Computed values

We ran r²SCAN on the (100) surface of KNaW2O6 in P4/mmm and found that its surface energy is 1.1 J m-2.
We ran r²SCAN on H4Pr2S in R-3m and found that its splitting of the top two valence bands is 1.56 eV.
When BaMg9Ga3 in C2/m is calculated with r²SCAN, the average Bader volume of Ba is 29.5 Å³, the average Bader volume of Mg is 12.9 Å³ and the average Bader volume of Ga is 46.3 Å³.
We ran r²SCAN with spin–orbit coupling on hole-type charge carriers in BaKO4P in Pnma (remark: The holes are so heavy that they may hop rather than move in bands, which the calculation assumes) and found that its Seebeck coefficient at 900 K and a carrier concentration of 1e+18 cm⁻³ is 861 uV/K, its Seebeck coefficient at 900 K and a carrier concentration of 1e+19 cm⁻³ is 662 uV/K, its Seebeck coefficient at 900 K and a carrier concentration of 1e+20 cm⁻³ is 464 uV/K and its Seebeck coefficient at 900 K and a carrier concentration of 1e+21 cm⁻³ is 265 uV/K.
When Cu2HgS4Si in I-42m is calculated with HSE06, the calculated minimum direct band gap is 1.583 eV.
We ran r²SCAN shifted to the HSE06 gap on BaGeO5Zr in C2/c and found that its direct-transition absorption onset at α = 1 × 10⁴ cm⁻¹ is 5.72 eV, its calculated E_onset − E_g is 0.37 eV, its direct-transition absorption onset at α = 10 × 10⁴ cm⁻¹ is 6.36 eV, its direct absorption coefficient at 589 nm is 0.00 per μm and its maximum theoretical PV efficiency for a 0.5-micrometer-thick absorber (direct absorption only) is 0.0 %.
We ran r²SCAN+rVV10 on ZnSnP2 in P-4m2 and found that its net spin moment is 0.0 μB per atom.
When Br6CsI in R-3m (cell parameters taken from CsICl6) is calculated with r²SCAN, the min. optical phonon freq. at Γ (imag. as negative) is -33.38 cm⁻¹, the average ε_∞ is 7.811 and the static refractive index n(0) averaged over directions is 2.795.
When NdSe4SmTl2 in P2/m is calculated with r²SCAN+rVV10, the enthalpy of formation is -1.6 eV atom⁻¹.
When Fm-3m LiF(100) on Pnnm CaCl2(010), fit 3 is calculated with r²SCAN+rVV10, the work of separation is 0.134 J m-2, the shortest film–substrate distance is 2.42 Å and the interfacial dipole energy is -2.47 eV.
We ran r²SCAN with spin–orbit coupling on GeInSe in R-3m (remark: The undoped crystal's own electrons and holes change the coefficient by 10 μV/K or more up to 10¹⁸ per cm³ at 600 K and up to 10¹⁹ at 900 K, and the second set's often at heavier doping and lower temperature too. Those values hang on the gap, and on giving electrons and holes the same relaxation time. r2SCAN usually makes a gap too narrow. HSE06 gives these bands a gap of 0.71 eV) and found that its electrical conductivity per relaxation time σ/τ of the undoped material at 300 K is 0.00033 ×10¹⁸ per Ω m s, its electrical conductivity per relaxation time σ/τ of the undoped material at 600 K is 0.046 ×10¹⁸ per Ω m s and its electrical conductivity per relaxation time σ/τ of the undoped material at 900 K is 0.30 ×10¹⁸ per Ω m s.
We ran HSE06 on a Ba2Fe3LaO9(01-12) slab in P-3m1 (terminated by a half layer of O over BaFeO and 2 O, from the bulk band edges) and found that its surface EA is 5.2 eV.
We ran r²SCAN+rVV10 on RbHoS2(10-11) on Sc2Se3(001) and found that its work of separation is 0.53 J m-2, its shortest film–substrate distance is 2.52 Å and its interfacial dipole energy is -1.71 eV.
When Bi2ClO4Sc in P4/mmm is calculated with r²SCAN shifted to the HSE06 gap, the zero-frequency electronic refractive index is 2.27, the clamped-ion dielectric permittivity ε(∞) is 5.15, the index of refraction n for 589 nm light is 2.36, the long-wavelength birefringence is 0.050, the birefringence at 589 nm is 0.038 and the Abbe coefficient is 19.
Measurements on C8H8N2S (P-1) find a volume of 10.66 Å³/atom (298 K, diffraction). We ran r²SCAN+rVV10 on C8H8N2S in P-1 and found that its cell volume per atom is 10 Å³ per atom.
We ran HSE03 on RhV in Pmma and found that its calculated electronic band gap is 0.0 eV.